Simulation summary

## monoclinic LaVO$_{4}$, magnesium substituting for lanthanum (Mg$_{\mathrm{La}}$)
DD-RSH-CAM results
trap level E$_{t}$ − E$_{v}$ (+3/+2): 1.41 eV
trap depth E$_{c}$ − E$_{t}$ (+3/+2): 5.27 eV
trap level E$_{t}$ − E$_{v}$ (+2/+1): 2.16 eV
trap depth E$_{c}$ − E$_{t}$ (+2/+1): 4.52 eV
trap level E$_{t}$ − E$_{v}$ (+1/-1): 2.43 eV
trap depth E$_{c}$ − E$_{t}$ (+1/-1): 4.26 eV

## Ag$_{2}$SiS$_{3}$ (P2$_{1}$/c, monoclinic)
r2SCAN results
pressure coefficient dω/dp of the highest optical phonon: 6.0 cm-1/GPa
Grüneisen constant of the highest-frequency vibration: 0.42
minimum mode Grüneisen parameter for frequencies at or above 50 cm-1: -0.21
bulk modulus (K): 41 GPa

## vertical MgCl$_{2}$/ZrS$_{2}$ heterostructure of monolayers
HSE06 with r²SCAN's spin-orbit shift results
calculated E$_{g}$(bottom layer): 1.98 eV
calculated E$_{g}$(top layer): 7.44 eV

## CuAuGa2Te4 (I-4)
r²SCAN+rVV10 results
volume per atom: 28.2 Å³/atom

## a-ZrO$_{2}$ covered by crystalline Mg
r²SCAN with HSE06 band edges results
remark: a learned potential made the glass; doubtful
p-type Schottky barrier: 4.387 eV

## ordered Sc$_{0.5}$Al$_{0.5}$N (Pmc2$_{1}$, orthorhombic), nitrogen self-interstitial (N$_{\mathrm{i}}$)
r²SCAN with HSE06 band edges results
number of unpaired spins in charge state +2: 1
number of unpaired spins in charge state 0: 1
number of unpaired spins in charge state -1: 0.00
number of unpaired spins in charge state -3: 0.00

## AgCl (P42/mnm)
PBEsol results
volume per atom: 26.6 Å³/atom
experiment: AgCl (Fm-3m): volume = 21.33 Å³/atom (diffraction)

## Rh$_{2}$AuZn$_{8}$ (C2/m, monoclinic)
r2SCAN results
minimum rhodium–zinc bond distance d$_{min}$: 2.50 angstrom
closest Zn–Zn contact distance: 2.60 angstrom
minimum gold–zinc bond distance d$_{min}$: 2.65 angstrom

## PtAg$_{2}$Cu (Cmmm, orthorhombic)
PBEsol results
electron-phonon resistivity at 300 K: 3.5 μΩ·cm

## Cu6Au3Ga (P21/m)
r2SCAN results
electric field gradient V$_{zz}$ at Ga: 2.21 ×10²¹ V/m²
η of the EFG at Ga: 0.38
magnitude of the Ga quadrupole coupling constant: 9.14 MHz
highest nuclear quadrupole resonance frequency of gallium: 4.68 MHz

## CsRb2BAs2 (C2/c)
r²SCAN+rVV10 results
n-type DOS effective mass: 0.48 mₑ
effective density of states at the conduction band edge at 300 K: 8.3e+18 cm^-3
splitting between the lowest and second-lowest conduction bands: 0.83 eV
effective hole mass: 1.8 mₑ
DOS effective mass m*$_{DOS}$ (holes): 2.6 mₑ
effective DOS N$_{v}$ (T = 300 K): 1.1e+20 cm^-3

## monoclinic Ir$_{4}$Si$_{5}$(001)/cubic PbSe(100) junction
r²SCAN+rVV10 results
remark: this method failed a lab check: work of separation
ideal work of separation (W$_{sep}$): 1.10 J m⁻²

## Ga$_{5}$As$_{2}$PS$_{3}$ (Pmm2, orthorhombic)
r²SCAN with spin–orbit coupling results
Seebeck coefficient S (undoped, DOS scattering, 900 K): -849 uV/K

## CrPO5 (Cc), W substituting for Cr, 1 in 4
HSEsol results
calculated largest E$_{g}$ near the Fermi energy: 2.252 eV
calculated energy gap between occupied and unoccupied states: 2.252 eV
net μ$_{spin}$ per cell: 4 μB
largest on-site spin moment: 1.662 μB

## LiScPtIn (F-43m, cubic)
r2SCAN results
D(E$_{F}$): 0.66 per eV per atom

## LuPt$_{2}$B (P6$_{2}$22, hexagonal)
r²SCAN with spin–orbit coupling results
remark: The undoped crystal's own electrons and holes change the coefficient by 10 μV/K or more up to 10²¹ per cm³ at 300 K, up to 10²¹ at 600 K and up to 10²¹ at 900 K, and the second set's often at heavier doping and lower temperature too. Those values, of which some even have their sign reversed, hang on the overlap, and on giving electrons and holes the same relaxation time. r2SCAN can close a real gap. HSE06 gives these bands no gap
σ$_{aa}$/τ at zero doping and T = 300 K: 33 ×10¹⁸ per Ω m s
σ$_{aa}$/τ at zero doping and T = 600 K: 34 ×10¹⁸ per Ω m s
σ$_{aa}$/τ at zero doping and T = 900 K: 38 ×10¹⁸ per Ω m s
relaxation-time-normalized electrical conductivity of the undoped crystal parallel to the c axis at 300 K: 48 ×10¹⁸ per Ω m s
relaxation-time-normalized electrical conductivity of the undoped crystal parallel to the c axis at 600 K: 59 ×10¹⁸ per Ω m s
relaxation-time-normalized electrical conductivity of the undoped crystal parallel to the c axis at 900 K: 71 ×10¹⁸ per Ω m s

## PtSnSe$_{4}$ (P2/m, monoclinic), at 300 K
r²SCAN+rVV10 results
median velocity of phonons carrying heat along the worst-conducting direction: 0.86 km s⁻¹
median phonon lifetime (heat-carrying modes, minimum-κ direction): 56 ps

## NiIr$_{2}$InB (P4/mmm, tetragonal)
r2SCAN results
calculated band gap E$_{g}$: 0.00 eV

## Nd$_{3}$Pd$_{5}$Sn$_{5}$ (C2/m, monoclinic), (313) surface
r2SCAN results
remark: on (313), O next to Nd, H to Nd and Sn
r2SCAN activation energy for dissociation of adsorbed H$_{2}$O: 0.71 eV
transition-state energy E$_{TS}$ for dissociative adsorption of H$_{2}$O (r²SCAN): -0.272 eV
H$_{2}$O dissociated-state energy with the fragments next to each other (r2SCAN meta-GGA): -0.87 eV

## Cs2TaSeBr5 (I4mm)
HSE06 results
calculated E$_{g}$^dir: 2.62 eV
calculated band gap including spin-orbit coupling: 2.47 eV
calculated minimum direct band gap with spin-orbit coupling: 2.52 eV

## RuBe$_{3}$ (I4/mmm, tetragonal), (110) surface
r2SCAN results
surface energy γ: 2.51 J m⁻²

## Cd0.743Ge0.257Te (F-43m), random alloy
r²SCAN+rVV10 results
remark: The cell didn't keep the structure that is given, since its atoms moved up to 1.1 Å from their sites, so its values are those of a distorted form
mixing energy: -10.3 meV per atom
enthalpic interaction parameter: -0.108 eV per shared site
D$_{calc}$: 5.69 g/cc
relative volume of mixing ΔV$_{mix}$/V$_{Vegard}$: -4.6 %

## BaCrO$_{4}$ (Cmcm, orthorhombic)
PBEsol results
volume per atom: 17.5 Å³/atom
experiment: BaCrO4 (Pnma): volume = 15.38 Å³/atom (diffraction)

## Co$_{4}$SnSe$_{8}$ (F-43m, cubic), at 300 K
r2SCAN results
cutoff frequency for 50% of the phonon heat transport in 100 nm grains: 52 cm-1
cutoff frequency for 90% of the phonon heat transport in 100 nm grains: 109 cm-1

## FrCuThS$_{3}$ (Cmcm, orthorhombic)
r²SCAN+rVV10 results
average Bader volume of Fr: 40.9 Å^3
average Bader volume of Cu: 14.1 Å^3
average Bader volume of Th: 20.4 Å^3
average Bader volume of S: 30.9 Å^3

## CaSbF$_{5}$ (C2/c, monoclinic)
r2SCAN results
magnitude of the Sb quadrupole coupling constant: 143 MHz
highest nuclear quadrupole resonance frequency of antimony: 40.5 MHz

## CdIn$_{2}$Se$_{4}$ (I-42m, tetragonal)
r²SCAN+rVV10 results
electron band mass: 0.15 mₑ
experiment: CdIn2Se4 (phase not stated): electron mass = 0.15 m_e (approximate, nearly independent of composition across the CdIn2Se4-CdIn2Te4 alloys, thermoelectric power)

## Co$_{2}$GaGe (Fm-3m, cubic)
SevenNet-0 (machine-learned potential) results
remark: without LO-TO splitting
top zone-centre optical mode: 200 cm-1

## La$_{15}$Ge$_{9}$O (P6$_{3}$mc, hexagonal)
r2SCAN results
μ_0M_s: 0.043 T
spin polarization P at the Fermi energy: 20 %

## double perovskite NiMnSc$_{2}$O$_{6}$, (010) surface, O-terminated, with O and Sc beneath
r²SCAN+U results
perpendicular relaxation of the outermost oxygen atoms away from the slab's central plane: -0.20 angstrom

## CsNb$_{3}$SBr$_{7}$ (P2$_{1}$/c, monoclinic)
r²SCAN+rVV10 results
formation enthalpy: -1.35 eV atom⁻¹

## MgGa$_{2}$O$_{4}$ (P4$_{1}$22, tetragonal), hydrogen interstitial defect (H$_{\mathrm{i}}$), in the growth that favours it most
r²SCAN with HSE06 band edges results
formation energy (charge +1, Fermi level at VBM): -1.58 eV
formation energy (charge -1, Fermi level at VBM): 6.96 eV